Calculated properties

With r2SCAN, we obtain for NiZr₂As (P2₁/m) a density of 7.05 g/cm³, an energy above competing phases of 143 meV/atom, a cohesive energy of 5.52 eV/atom and a states at Fermi level of 0.66 per eV per atom.
Calculations on ZnHgS₂ (P3m1) with PBEsol yield a bulk modulus of 66 GPa.
Calculations on NbTiLaO₆ (Pna2₁) with r2SCANh yield a formation energy of -3.42 eV per atom.
Calculations on PbCd₂P₂ (P-3m1) with r2SCAN yield a volume of 23.6 Å³ per atom.
With r2SCAN, we obtain for Be₃Fe (P6₃/mmc) a shear modulus of 106 GPa and a Young's modulus of 258 GPa.
With r2SCAN, we obtain for InSc₂N₃ (P-3m1) (-1% biaxial strain in the (10-10) plane) (remark: without LO-TO splitting) a highest zone-center phonon frequency of 659 cm⁻¹.
Calculations on ReP₂ (P6₃/mmc) with PET-OMAD-S (machine-learned potential) yield a lowest optical phonon at the zone centre (negative if imaginary) of 38.29 cm⁻¹.
With r2SCAN, we obtain for ZnMgTe₂ (R3m) (remark: doubtful: it includes the strain energy of another functional's geometry) a formation energy of -0.79 eV per atom.
Calculations on Rb2WCl6 (Fm-3m) with PBE yield a volume of 30.1 Å³ per atom. Experimentally, it has a volume of 27.42 Å³/atom (293 K, diffraction).
With r2SCAN+rVV10, we obtain for beta-CdAg₂I₄ (I-4) a formation energy of -0.44 eV per atom.
With r2SCAN, we obtain for Ti2W4Tc (R-3m) a volume of 15.6 Å³ per atom.
Calculations on BiPO₄ (I4₁/amd) with r2SCAN yield a density of 6.43 g/cm³, an energy above competing phases of 31 meV/atom and a cohesive energy of 4.90 eV/atom. In experiments on BiPO4 (P21/m), the density is 6.323 g/cm³.